Calculated properties

DFT-r2SCAN gives Pd₂CuIn₃ (P4/mmm, no. 123) an E_hull of 110 meV atom⁻¹, a cohesive energy (E_coh) of 3.57 eV atom⁻¹, an electronic density of states at the Fermi level N(E_F) of 0.31 per eV per atom, a Sommerfeld constant without mass enhancement of 4.38 mJ/(mol K²) and a mass density of 9.98 g/cm³.
r2SCAN+rVV10 predicts that HfNiBi (Pmma) has an E_hull of 0.0 meV atom⁻¹, a cohesive energy (E_coh) of 5.11 eV atom⁻¹, an electronic density of states at the Fermi level N(E_F) of 0.51 per eV per atom, a Sommerfeld constant without mass enhancement of 3.60 mJ/(mol K²), a mass density of 11.33 g/cm³ and a DFT+SOC formation energy of -0.392 eV atom⁻¹.
DFT-r2SCAN gives Mn₂FeGaN (C2/m, no. 12) an E_hull of 52 meV atom⁻¹, a cohesive energy (E_coh) of 4.08 eV atom⁻¹, an electronic density of states at the Fermi level N(E_F) of 0.34 per eV per atom, a Sommerfeld constant without mass enhancement of 3.95 mJ/(mol K²) and a mass density of 6.93 g/cm³.
PET-OMAD-S (machine-learned potential) predicts that ordered Zr₀.₅Ti₀.₅GeO₄ (Immm, no. 71) has a lowest zone-center optical phonon frequency (negative if imaginary) of 72.54 cm⁻¹, a direction-averaged CLTE at 300 K of 5.127 10⁻⁶/K, a Grüneisen γ(300 K) of 1.102, a constant-pressure heat capacity (Cp) at 300 K of 111.48 J/(mol K) and an entropy at 298.15 K of 98.70 J/(mol K).
r2SCAN+U gives Sr₃CoInO₆ (R3̄c, no. 167) a vib. entropy (50 K) of 13 J/(mol K), a vib. entropy (100 K) of 57 J/(mol K), a vib. entropy (200 K) of 154 J/(mol K), a vib. entropy (298 K) of 236 J/(mol K), a vib. entropy (600 K) of 408 J/(mol K) and a vib. entropy (1000 K) of 543 J/(mol K).
r2SCAN+rVV10 gives amorphous Ta60Nb23La17 oxide (remark: a learned potential made the glass) a vibrational entropy at 300 K of 2.55 k_B per atom and an energy of zero-point motion of 69.0 meV atom⁻¹.
r2SCAN+rVV10 predicts that amorphous Sn11Te89 (remark: a learned potential made the glass) has a vibrational entropy at 300 K of 6.24 k_B per atom and an energy of zero-point motion of 15.7 meV atom⁻¹.
DFT-r2SCAN predicts that Pd4Au (Immm) has an E_hull of 13 meV atom⁻¹, a cohesive energy (E_coh) of 4.00 eV atom⁻¹, an electronic density of states at the Fermi level N(E_F) of 1.26 per eV per atom, a Sommerfeld constant without mass enhancement of 14.80 mJ/(mol K²), a mass density of 13.37 g/cm³ and a DFT+SOC formation energy of -0.038 eV atom⁻¹.
DFT-r2SCAN predicts that Ba₄HfIr₃O₁₂ (R3̄m, no. 166) has an E_hull of 0.0 meV atom⁻¹, a cohesive energy (E_coh) of 5.81 eV atom⁻¹, an electronic density of states at the Fermi level N(E_F) of 0.32 per eV per atom, a Sommerfeld constant without mass enhancement of 15.2 mJ/(mol K²), a mass density of 8.84 g/cm³ and a DFT+SOC formation energy of -2.322 eV atom⁻¹.
DFT-r2SCAN predicts that copper titanate (CuTiO3) (P1̄, no. 2) has a vib. entropy (50 K) of 4.0 J/(mol K), a vib. entropy (100 K) of 19.0 J/(mol K), a vib. entropy (200 K) of 56.5 J/(mol K), a vib. entropy (298 K) of 90.5 J/(mol K), a vib. entropy (600 K) of 165.0 J/(mol K) and a vib. entropy (1000 K) of 225.5 J/(mol K).
DFT-r2SCAN predicts that YZn₁₁Al (C2/m, no. 12) has an E_hull of 9 meV atom⁻¹, a cohesive energy (E_coh) of 2.04 eV atom⁻¹, an electronic density of states at the Fermi level N(E_F) of 0.21 per eV per atom, a Sommerfeld constant without mass enhancement of 6.6 mJ/(mol K²) and a mass density of 6.98 g/cm³.
DFT-r2SCAN gives Sr₃Au₈Al₃ (C2/m, no. 12) an E_hull of 33 meV atom⁻¹, a cohesive energy (E_coh) of 3.80 eV atom⁻¹, an electronic density of states at the Fermi level N(E_F) of 0.38 per eV per atom, a Sommerfeld constant without mass enhancement of 12.6 mJ/(mol K²), a mass density of 10.5 g/cm³ and a DFT+SOC formation energy of -0.700 eV atom⁻¹.
PBEsol+DMFT gives Co₆Ga₂Al₄ZnIn (C2/m, no. 12) a Sommerfeld coefficient γ of 51.49 mJ/(mol K²).
PBEsol, harmonic predicts that elpasolite Cs₂NaBiF₆ (Fm3̄m, no. 225) (element: F) has an ω_upper/ω_lower for the first phonon band gap (PBEsol, 1 if none) of 1.23, a phonon zero-point energy (ZPE) with the PBEsol functional of 28.0 meV atom⁻¹, a PBEsol vibrational entropy S_vib at 298 K of 404 J/(mol K), a F-projected mean phonon frequency from PBEsol of 183 cm⁻¹, a PBEsol average force constant of fluorine of 55 N/m and a PBEsol rms displacement of F along one axis at 0 K of 0.0867 Å.
DFT-r2SCAN gives Ca2YPt3 (Cmmm) an E_hull of 24 meV atom⁻¹, a cohesive energy (E_coh) of 5.30 eV atom⁻¹, an electronic density of states at the Fermi level N(E_F) of 0.38 per eV per atom, a Sommerfeld constant without mass enhancement of 5.28 mJ/(mol K²), a mass density of 9.95 g/cm³ and a DFT+SOC formation energy of -1.022 eV atom⁻¹.
DFT-r2SCAN predicts that Ba3Ga4Sn4 (Immm) has an E_hull of 59 meV atom⁻¹, a cohesive energy (E_coh) of 3.33 eV atom⁻¹, an electronic density of states at the Fermi level N(E_F) of 0.33 per eV per atom, a Sommerfeld constant without mass enhancement of 8.5 mJ/(mol K²), a mass density of 5.91 g/cm³ and a DFT+SOC formation energy of -0.552 eV atom⁻¹.
DFT-r2SCAN gives Ca₂Ru₃Ir₂B₄ (Fmmm, no. 69) an E_hull of 66 meV atom⁻¹, a cohesive energy (E_coh) of 6.12 eV atom⁻¹, an electronic density of states at the Fermi level N(E_F) of 0.55 per eV per atom, a Sommerfeld constant without mass enhancement of 14.4 mJ/(mol K²), a mass density of 8.87 g/cm³ and a DFT+SOC formation energy of -0.475 eV atom⁻¹.
r2SCAN, harmonic, at constant volume predicts that WC-type ruthenium monoboride (RuB) has a r²SCAN-calculated harmonic lattice heat capacity C_v at 298 K of 36.8 J/(mol K).
DFT-r2SCAN predicts that Pr₅Sn₃ (I4/mcm, no. 140) has an E_hull of 0.0 meV atom⁻¹, an electronic density of states at the Fermi level N(E_F) of 0.78 per eV per atom, a Sommerfeld constant without mass enhancement of 14.64 mJ/(mol K²), a mass density of 6.90 g/cm³, a total magnetic moment μ_tot excluding 4f electrons of 3.31 μB per formula unit and a DFT+SOC formation energy of -0.807 eV atom⁻¹.
DFT-r2SCAN gives RhPtZnIn (Pmmm) an E_hull of 39 meV atom⁻¹, a cohesive energy (E_coh) of 4.28 eV atom⁻¹, an electronic density of states at the Fermi level N(E_F) of 0.24 per eV per atom, a Sommerfeld constant without mass enhancement of 2.28 mJ/(mol K²), a mass density of 12.88 g/cm³ and a DFT+SOC formation energy of -0.517 eV atom⁻¹.
PBEsol+DMFT predicts that LaNiO3 (R-3c) (+1.5% biaxial strain in the (0001) plane) has a Sommerfeld coefficient γ of 10.345 mJ/(mol K²). As measured, LaNiO3 (R-3c) has a Sommerfeld coefficient of 11.7 mJ/(mol K²) (on a single crystal).
DFT-r2SCAN predicts that Pd₃AuGa₂ (Ibam, no. 72) has an E_hull of 73 meV atom⁻¹, a cohesive energy (E_coh) of 4.04 eV atom⁻¹, an electronic density of states at the Fermi level N(E_F) of 0.25 per eV per atom, a Sommerfeld constant without mass enhancement of 3.54 mJ/(mol K²), a mass density of 11.48 g/cm³ and a DFT+SOC formation energy of -0.473 eV atom⁻¹.
DFT-r2SCAN gives Li3CdSi (Cmcm) an E_hull of 0.0 meV atom⁻¹, a cohesive energy (E_coh) of 2.36 eV atom⁻¹, an electronic density of states at the Fermi level N(E_F) of 0.17 per eV per atom, a Sommerfeld constant without mass enhancement of 2.05 mJ/(mol K²) and a mass density of 3.39 g/cm³.
PBEsol+DMFT predicts that Ta₂CrFeRu₂ (C2/m, no. 12) has a Sommerfeld coefficient γ of 22.254 mJ/(mol K²).